DFT results

A V_{F} center in CH10AlFN2O6P2 (space group Cmcm) was studied in r²SCAN+rVV10 with HSE06 band edges (remark: further charges may be stable), where its no. of unpaired e⁻ (charge +1) equals 0.00, its no. of unpaired e⁻ (charge 0) equals 1 and its no. of unpaired e⁻ (charge -1) equals 0.00.
Within r²SCAN, TiCrIr2B2 (space group P-62m) is found to have an abs(m_spin) on Cr (SOC) of 1.89 μB and a total spin moment (SOC included) of 0.70 μB per formula unit.
SnGe3C2 (space group Cm) was studied in HSE06, where its softest optical mode frequency at q = 0 (negative if unstable) equals 72.00 1/cm.
Cs2PdHg2H4 (space group I4/mmm) was studied in HSE06, where its computed electronic band gap equals 0.80 eV.
LaAg2ZnF8 (space group P-1) was studied in r²SCAN, where its mean atomic volume equals 14.2 Å^3/atom.
CsRbMgI4 (space group P21/m) was studied in r²SCAN+rVV10, where its energy above hull (E_hull) equals 11 meV atom⁻¹, its crystal binding energy relative to isolated atoms equals 2.85 eV atom⁻¹, its density equals 3.92 g/cm³ and its formation energy E_f calculated with spin–orbit coupling (SOC) equals -1.517 eV atom⁻¹.
Within r²SCAN+rVV10 shifted to the HSE06 gap, Ba2CeThP4 (space group P2/m) is found to have a static index of refraction (electronic only) of 3.56, an ε_inf of 12.6, an index of refraction at 589 nm of 2.83, a Δn(λ → ∞) of 0.301, an optical anisotropy Δn (589 nm) of 0.129 and a direct absorption edge (α = 1 μm⁻¹) of 0.98 eV.
Sc2MgRh3 (space group P-3m1) was studied in r²SCAN, where its R at λ = 450 nm equals 37 %, its R at λ = 550 nm equals 51 %, its R at λ = 633 nm equals 59 % and its R at λ = 650 nm equals 61 %.
a-(La2O3)0.315(ZrO2)0.462(Ta2O5)0.223 was studied in r²SCAN+rVV10 (remark: a learned potential made the glass), where its density equals 6.74 g/cm³.
Within r²SCAN, PbSn (space group Pmna) (remark: without LO-TO splitting) is found to have a top zone-centre optical mode of 177 1/cm.
Within r²SCAN, LiMg2RuH7 (space group P63/mmc) is found to have an elastic tensor component C11 of 125 GPa, an elastic tensor component C12 of 26.1 GPa, an elastic tensor component C13 of 29.7 GPa, an elastic tensor component C33 of 105 GPa and an elastic tensor component C44 of 35.2 GPa.
La5O4(TeO3)2Br3 (space group C2/m) was studied in r²SCAN with spin–orbit coupling, where its hole-band spin splitting equals 0.00 meV, its α (VB spin splitting) equals 0.00 eV Å, its conduction-band spin splitting Δ_c equals 0.00 meV and its conduction-band spin-splitting coefficient α equals 0.00 eV Å.
Within HSE06, ZnSnO3 (zinc tin trioxide) (space group Amm2) is found to have a computed direct band gap of 2.180 eV. Experiment gives ZnSnO3 (R-3) a band gap of 3.7 eV (powder, optical absorption).
Within r²SCAN+rVV10, a-Si43C9N27H21 (at.%, 2.401 g/cm3) (remark: a learned potential made the glass) is found to have a harmonic lattice specific heat C_V at 100 K of 0.216 J/g·K, a harmonic lattice specific heat C_V at 150 K of 0.383 J/g·K, a harmonic lattice specific heat C_V at 200 K of 0.537 J/g·K, a harmonic lattice specific heat C_V at 250 K of 0.672 J/g·K, a harmonic lattice specific heat C_V at 300 K of 0.786 J/g·K and a harmonic lattice specific heat C_V at 400 K of 0.956 J/g·K.
Within r²SCAN with spin–orbit coupling, Cu2CdSnTeSe3 (space group Cm) (remark: The undoped crystal's own electrons and holes change the coefficient by 10 μV/K or more up to 10¹⁹ per cm³ at 300 K, up to 10²⁰ at 600 K and up to 10²⁰ at 900 K, and the second set's often at heavier doping and lower temperature too. Those values, of which some even have their sign reversed, hang on the gap, and on giving electrons and holes the same relaxation time. r2SCAN usually makes a gap too narrow. HSE06 gives these bands a gap of 0.53 eV) is found to have an undoped σ/τ along the least conducting axis at 300 K of 0.34 ×10¹⁸ per Ω m s, an undoped σ/τ along the least conducting axis at 600 K of 1.2 ×10¹⁸ per Ω m s and an undoped σ/τ along the least conducting axis at 900 K of 2.6 ×10¹⁸ per Ω m s.
Within r²SCAN+rVV10, Tl2TeOF4 (space group Cmcm) is found to have an effective mass of holes in the c direction of 0.85 m_e, a hole effective mass along [100] of 1.6 m_e and an effective hole mass parallel to b of 24 m_e.
rock-salt yttrium(III) nitride (space group Fm-3m) (+3% [001] uniaxial strain, lateral dimensions fixed) was studied in optB88-vdW, where its E(ε) − E(0) equals 11.86 meV atom⁻¹ and its stress along the uniaxial loading direction (positive for tension) equals 8.330 GPa.
Pd7Pt2In3 (space group Fmmm) was studied in r²SCAN, where its σ_abs/V for a small spherical nanoparticle in water at λ = 400–700 nm equals 18 μm²/μm³ and its σ_abs/V for a small spherical nanoparticle in water at λ = 700–1350 nm equals 4.9 μm²/μm³.
Within r²SCAN, the (Mg_{Hf} + Ga_{Hf}) complex in HfZrO4 (hafnium zirconate) (space group Pc) (compositionally ordered alloy) is found to have a pairing energy (positive = bound) for (Ga_{Hf}-Mg_{Hf}) (q = -3) formed from Ga_{Hf} (q = -1) + Mg_{Hf} (q = -2) of -0.19 eV.
the Cr2TiNb16VO14(110) surface (space group P4/mmm) (nonmagnetic calculation) was studied in PBEsol, where its surface energy σ equals 1.92 J/m^2.
Within r²SCAN+rVV10, Cu2BeSiTe4 (space group I-42m) is found to have a mean onsite force constant of the copper atoms of 85 N/m, a mean onsite force constant of the beryllium atoms of 86 N/m, a mean onsite force constant of the silicon atoms of 166 N/m and a mean onsite force constant of the tellurium atoms of 141 N/m.
Within r²SCAN, EuI3O9 (space group P21/c) is found to have a mean atomic volume of 15.2 Å^3/atom.
Ni3Pt7Cu2 (space group Fmmm) was studied in r²SCAN with spin–orbit coupling, where its MAE per unit volume equals 1.59 MJ/m³, its MAE equals 0.54 meV per magnetic atom, its anisotropy field equals 13 T, its magnetic hardness parameter equals 4.48, its upper limit of the energy product equals 20 kJ/m³ and its total spin magnetisation (μ₀M_spin) equals 0.32 T.
Rb2Pt(OH)6 (space group R-3) was studied in r²SCAN, where its computed minimum vertical band gap in the presence of SOC equals 2.76 eV.
Within r²SCAN, BaPd3In (space group Imma) is found to have a modulus of elasticity in shear of 27.5 GPa, an elastic modulus (E) of 72.4 GPa, a Poisson coefficient of 0.31, a density of 7.98 g/cm³, a bulk modulus B of 61.7 GPa and a universal anisotropy index A^U of 0.47.
ZrTiFe2 (space group Fm-3m) was studied in r²SCAN, where its d_NN(Ti–Fe) equals 2.70 angstrom and its d_NN(Zr–Fe) equals 2.70 angstrom.
Within r²SCAN, Nb2Te2S (space group P21/m) is found to have a B_0 of 65 GPa.
LiBiO3 (space group Pccn) was studied in r²SCAN, where its Bi NQCC (absolute value) equals 89.5 MHz and its highest ν_NQR(Bi) equals 14.6 MHz.
N-type carriers in Ag2MgSnTe4 (space group I-4) was studied in HSE06 with spin–orbit coupling, where its absolute Seebeck coefficient S(T = 600 K) at doping level N = 1e+18 cm⁻³ equals -454 uV/K, its absolute Seebeck coefficient S(T = 600 K) at doping level N = 1e+19 cm⁻³ equals -275 uV/K, its absolute Seebeck coefficient S(T = 600 K) at doping level N = 1e+20 cm⁻³ equals -136 uV/K and its absolute Seebeck coefficient S(T = 600 K) at doping level N = 1e+21 cm⁻³ equals -51 uV/K.
Within PBEsol, a F_{O} center in BaVO2H (space group Pmmm) (1 out of 12) (remark: doubtful) is found to have an a of 3.973 angstrom, a b-axis length of 3.919 angstrom, a lattice parameter c of 3.924 angstrom, an average distance from the dopant site to its 2 nearest neighbors of 2.143 angstrom and a ΔV/V (per-atom volumes) of 1.266 %.
a SnS2/MoTe2 van der Waals heterostructure was studied in HSE06 with r²SCAN's spin-orbit shift (remark: unreliable, as it has next to no gap), where its computed bandgap of the bottom layer equals 1.37 eV and its computed bandgap of the top layer equals 2.46 eV.
Within r²SCAN, lithiated spinel LiTiO2 is found to have a ratio of the second-largest to the largest principal plasma energy of 1, a planar-surface α_s of 59 %, a light transmittance τ_v of a layer of thickness 10 nm under daylight illumination of 95 %, a Q_LSP (−ε′/ε″) at 633 nm of 1.21, a 633 nm reflectivity of 52 % and an imaginary part of the interband dielectric function averaged over 800–2500 nm of 16.8.